DFT results

TlBi2 [P6/mmm] by PBEsol + spin-orbit coupling => superconducting energy gap 1.0 meV, relative width of the superconducting gap distribution 29 %, London length λL 50 nm, coherence length in the superconducting state 76 nm, renormalized Sommerfeld coefficient γ0(1 + λep) 9.2 mJ/(K² mol of formula units), spin-summed density of states at the Fermi energy 0.51 per eV per atom; vs measured: Sommerfeld coefficient 8.64 mJ/(mol K²) (below 4 K, by relaxation calorimetry, on a polycrystal)
fluorite-type AuIn₂ by PBEsol + spin-orbit coupling => superconducting energy gap 0.018 meV, London length λL 33 nm, coherence length in the superconducting state 9600 nm, renormalized Sommerfeld coefficient γ0(1 + λep) 3.5 mJ/(K² mol of formula units), spin-summed density of states at the Fermi energy 0.35 per eV per atom, unscreened plasma frequency 7.1 eV; vs measured: Sommerfeld coefficient 3.15 mJ/(mol K²)
LuNiAl [P6̄2m] by r2SCAN => superconducting energy gap 0.045 meV, London length λL 53 nm, coherence length in the superconducting state 1500 nm, renormalized Sommerfeld coefficient γ0(1 + λep) 6.2 mJ/(K² mol of formula units), spin-summed density of states at the Fermi energy 0.62 per eV per atom, unscreened plasma frequency 4.4 eV; vs measured: Sommerfeld coefficient 6.39 mJ/(mol K²) (heat capacity)
Ni₂TaAl [Fm3̄m] by r2SCAN => superconducting energy gap 0.66 meV, relative width of the superconducting gap distribution 36 %, London length λL 64 nm, coherence length in the superconducting state 71 nm, renormalized Sommerfeld coefficient γ0(1 + λep) 8.7 mJ/(K² mol of formula units), spin-summed density of states at the Fermi energy 0.50 per eV per atom; vs measured: Sommerfeld coefficient 10.008 mJ/(mol K²) (Heusler)